Simulation summary

PBEsol+DMFT gives NbSn2PtS8 (P2/m, no. 10) an electronic heat capacity coefficient γ of 13.79 mJ/(mol K²).
Experiment gives Hf (P63/mmc) a Sommerfeld coefficient of 2.15 mJ/(mol K²). r²SCAN predicts that Hf (hafnium) (P6/mmm, no. 191) has a superconducting gap of 0.018 meV, a London penetration depth of 65 nm, a coherence length of 3500 nm, a Sommerfeld coefficient with phonon enhancement of 2.0 mJ/(K² mol of formula units), a states of both spins at Fermi level of 0.62 per eV per atom and a plasma energy of 3.5 eV.
r²SCAN gives Ba2Sn5Ge (I4mm, no. 107) an energy above hull of 113 meV/atom, a cohesive energy of 3.44 eV/atom, a states at Fermi level of 0.42 per eV per atom, an unenhanced Sommerfeld coefficient of 7.92 mJ/(mol K²), a density of 6.00 g/cm³ and a formation energy with spin-orbit coupling of -0.409 eV/atom.
r2SCAN+rVV10 gives SrSb2F12 (P-1) a vibrational entropy (50 K) of 40 J/(mol K), a vibrational entropy (100 K) of 120 J/(mol K), a vibrational entropy (200 K) of 264 J/(mol K), a vibrational entropy (298 K) of 376 J/(mol K), a vibrational entropy (600 K) of 608 J/(mol K) and a vibrational entropy (1000 K) of 792 J/(mol K).
r²SCAN predicts that La3Ru4P4 (Immm, no. 71) has an energy above hull of 91 meV/atom, a cohesive energy of 5.69 eV/atom, a states at Fermi level of 0.67 per eV per atom, an unenhanced Sommerfeld coefficient of 17.3 mJ/(mol K²) and a density of 7.67 g/cm³.
r²SCAN predicts that Cr3RhIr2 (Imma, no. 74) has a cohesive energy of 5.23 eV/atom, a states at Fermi level of 1.13 per eV per atom, an unenhanced Sommerfeld coefficient of 16.02 mJ/(mol K²), a density of 13.08 g/cm³ and a formation energy with spin-orbit coupling of -0.209 eV/atom.
r²SCAN gives NbNi15Ge4 (P4/mmm, no. 123) an energy above hull of 4 meV/atom, a cohesive energy of 4.84 eV/atom, a states at Fermi level of 0.21 per eV per atom, an unenhanced Sommerfeld coefficient of 10.0 mJ/(mol K²) and a density of 9.34 g/cm³.
r2SCAN+rVV10 predicts that SbAsP2 (Cm, no. 8) has an isochoric heat capacity (50 K) of 29.2 J/(mol K), an isochoric heat capacity (100 K) of 55.2 J/(mol K), an isochoric heat capacity (200 K) of 81.2 J/(mol K), an isochoric heat capacity (298 K) of 90.4 J/(mol K), an isochoric heat capacity (600 K) of 97.2 J/(mol K) and an isochoric heat capacity (1000 K) of 98.8 J/(mol K).
Experiment gives DyH2 (Fm-3m) a density of 7.76 g/cm³ (fluorite). r²SCAN gives DyH2 (dysprosium dihydride) (Fm-3m, no. 225) an energy above hull of 0.0 meV/atom, a states at Fermi level of 0.21 per eV per atom, an unenhanced Sommerfeld coefficient of 1.47 mJ/(mol K²) and a density of 7.86 g/cm³.
r²SCAN gives Sc3Rh2Si4 (C2/m, no. 12) an energy above hull of 37 meV/atom, a cohesive energy of 5.61 eV/atom, a states at Fermi level of 0.52 per eV per atom, an unenhanced Sommerfeld coefficient of 10.98 mJ/(mol K²) and a density of 5.09 g/cm³.
r²SCAN gives TiTaFeIr (F-43m, no. 216) an energy above hull of 75 meV/atom, a cohesive energy of 6.60 eV/atom, a states at Fermi level of 0.59 per eV per atom, an unenhanced Sommerfeld coefficient of 5.52 mJ/(mol K²), a density of 13.3 g/cm³ and a formation energy with spin-orbit coupling of -0.501 eV/atom.
r²SCAN gives B2 WMo an isochoric heat capacity (50 K) of 9.8 J/(mol K), an isochoric heat capacity (100 K) of 29.0 J/(mol K), an isochoric heat capacity (200 K) of 43.0 J/(mol K), an isochoric heat capacity (298 K) of 46.6 J/(mol K), an isochoric heat capacity (600 K) of 49.0 J/(mol K) and an isochoric heat capacity (1000 K) of 49.6 J/(mol K).
PBEsol+DMFT predicts that BaPdSe3 (P63/mmc) has an electronic heat capacity coefficient γ of 2.730 mJ/(mol K²).
PBEsol+DMFT predicts that HfAlNbN3 (P-3m1, no. 164) (P-3m1 atomic arrangement with 33% mixed pairs) has an electronic heat capacity coefficient γ of 4.296 mJ/(mol K²).
r2SCAN+rVV10 gives RbUTiTe5 (Pmma, no. 51) an energy above hull of 0.0 meV/atom, a cohesive energy of 4.02 eV/atom, a states at Fermi level of 0.30 per eV per atom, an unenhanced Sommerfeld coefficient of 5.68 mJ/(mol K²), a density of 6.40 g/cm³ and a formation energy with spin-orbit coupling of -0.987 eV/atom.
r²SCAN gives HgCo(SCN)4 (mercury tetrathiocyanatocobaltate) (I-4, no. 82) an isochoric heat capacity (50 K) of 88 J/(mol K), an isochoric heat capacity (100 K) of 153 J/(mol K), an isochoric heat capacity (200 K) of 224 J/(mol K), an isochoric heat capacity (298 K) of 259 J/(mol K), an isochoric heat capacity (600 K) of 302 J/(mol K) and an isochoric heat capacity (1000 K) of 325 J/(mol K).
In experiments on MoP (P-6m2), the Sommerfeld coefficient is 2.38 mJ/(mol K²) (from the heat capacity, on a single crystal). PBEsol+DMFT predicts that MoP (P-6m2) (+0.8% uniaxial strain along [1-100]) has an electronic heat capacity coefficient γ of 2.046 mJ/(mol K²).
PBEsol+DMFT predicts that Ni3Cu4 (R3m) has an electronic heat capacity coefficient γ of 34.342 mJ/(mol K²).
r²SCAN gives Ca3CuSn3 (C2/m) an energy above hull of 0.0 meV/atom, a cohesive energy of 3.49 eV/atom, a states at Fermi level of 0.26 per eV per atom, an unenhanced Sommerfeld coefficient of 4.20 mJ/(mol K²), a density of 4.79 g/cm³ and a formation energy with spin-orbit coupling of -0.645 eV/atom.
r²SCAN predicts that CaAl2C2 (P-3m1, no. 164) has an entropy at 298.15 K of 71.10 J/(mol K).
r2SCAN, harmonic, at constant volume gives Ir2Ga2Si (Pbcn, no. 60) a harmonic heat capacity at 298 K by r2SCAN of 115.0 J/(mol K).
When CaO (Fm-3m) is measured, the standard entropy is 9.5 cal/(mol K) (298 K, heat capacity measurements). PET-OMAD-S (machine-learned potential) gives CaO (P63/mmc) an entropy at 298.15 K of 40.52 J/(mol K).
PBEsol+DMFT gives TiVW (P3m1) an electronic heat capacity coefficient γ of 11.538 mJ/(mol K²).
PBEsol+DMFT predicts that RhIrAl2 (Fm-3m, no. 225) has an electronic heat capacity coefficient γ of 3.500 mJ/(mol K²).